First-principles data

When IrSBr (Pmmn) is calculated with r²SCAN with spin–orbit coupling, the spin-orbit-induced spin splitting in the valence band is 0.00 meV, the α (VB spin splitting) is 0.00 eV Å, the conduction-band spin splitting is 0.00 meV and the spin-splitting coefficient α for conduction electrons is 0.00 eV Å. When LaNi2B2C (I4/mmm) is calculated with r²SCAN, the vibrational free energy at 50 K is 67 meV/atom, the vibrational free energy at 100 K is 65 meV/atom, the vibrational free energy at 200 K is 55 meV/atom, the vibrational free energy at 298 K is 36 meV/atom, the vibrational free energy at 600 K is -56 meV/atom and the vibrational free energy at 1000 K is -233 meV/atom. We ran r²SCAN on hexagonal La$_2$OSeF$_2$ (P6$_3$/m, No. 176) and found that its average on-site force constant of La is 175 N/m, its average on-site force constant of O is 126 N/m, its average on-site force constant of Se is 84 N/m and its average on-site force constant of F is 79 N/m. When the (110) surface of Hf3Zr2CN4 (I4/mmm) (6.8 Å film) is calculated with HSE (remark: doubtful), the vacuum work function is 2.25 eV. We ran r²SCAN on monoclinic BaS$_8$ (C2, No. 5) and found that its mean atomic volume is 29.1 Å^3/atom. We ran r²SCAN on Ti5Ni2Ge (I4/mcm) and found that its zz component of the Ni electric-field-gradient tensor in its principal axis system is 7.93 ×10²¹ V/m², its η of the EFG at Ni is 0.18, its magnitude of C$_Q$(Ni) is 31.1 MHz, its highest-frequency Ni NQR line is 15.6 MHz, its zz component of the Ge electric-field-gradient tensor in its principal axis system is 7.08 ×10²¹ V/m² and its η of the EFG at Ge is 0.00. We ran r²SCAN+U on rhombohedral YCr(BO$_3$)$_2$ (R-3, No. 148) (calculated at 600 K) and found that its 100 × F$_{cubic}$/F$_{harmonic}$ at classical thermal displacements is 18, its Γ$_{4ph}$ as a percentage of Γ$_{total}$ for heat-carrying phonons is 8 and its percentage contribution of tunneling to thermal conductivity is 8. We ran r²SCAN on orthorhombic GdRuB$_2$ (Pnma, No. 62) and found that its bulk modulus B is 182 GPa. When Y5Pt2In (I4/mcm) is calculated with r²SCAN, the zz component of the In electric-field-gradient tensor in its principal axis system is -4.93 ×10²¹ V/m², the η of the EFG at In is 0.00, the magnitude of C$_Q$(In) is 92.0 MHz and the highest-frequency In NQR line is 15.3 MHz. We ran r²SCAN on LaRhGeSi2 (I4mm) and found that its La-5d N(E$_F$) per eV per La atom is 0.28, its La-4f N(E$_F$) per eV per La atom is 0.11, its Rh-4d N(E$_F$) per eV per Rh atom is 0.29, its Ge-4s N(E$_F$) per eV per Ge atom is 0.015, its Ge-4p N(E$_F$) per eV per Ge atom is 0.35 and its Si-3p N(E$_F$) per eV per Si atom is 0.18. When monoclinic ZnIn$_2$Ga$_3$ (Cm, No. 8) is calculated with r²SCAN, the bare Drude plasma energy is 8.33 eV, the smallest principal Drude plasma energy ħω_p is 6.76 eV, the lowest plasmon frequency is 12.35 eV, the plasmonic FOM (−Re ε/Im ε) at 633 nm is 1.4, the solar absorptance of an opaque sample is 15 % and the fraction of daylight transmitted by a 10-nm-thick film is 10 %. Experimentally, InGaS3 (P61) has a band gap of 2.73 eV (imaging spectroscopic ellipsometry). When orthorhombic InGaS$_3$ (Cmc2$_1$, No. 36) is calculated with HSE06+D3(BJ), the computed band gap is 2.82 eV. We ran DD-RSH-CAM with spin-orbit coupling on tetragonal CuMg$_2$GaSe$_4$ (I-4, No. 82) and found that its computed band gap is 2.94 eV. We ran r²SCAN+rVV10 on orthorhombic Sr$_2$ZnSbP (Cmc2$_1$, No. 36) (calculated at 300 K) and found that its ω at 50% κ$_{ph}$ accumulation (100 nm grains) is 54 cm^-1 and its ω at 90% κ$_{ph}$ accumulation (100 nm grains) is 123 cm^-1. When cubic Ca$_6$Sn$_2$NH (Fm-3m, No. 225) is calculated with r²SCAN, the Ca–N nearest-neighbor distance is 2.36 Å, the Ca–H nearest-neighbor distance is 2.55 Å and the Ca–Sn nearest-neighbor distance is 3.47 Å. When cubic MgHf$_3$N$_4$ (Pm-3m, No. 221) is calculated with OFR2, the E$_{form}$ is -1.89 eV atom⁻¹.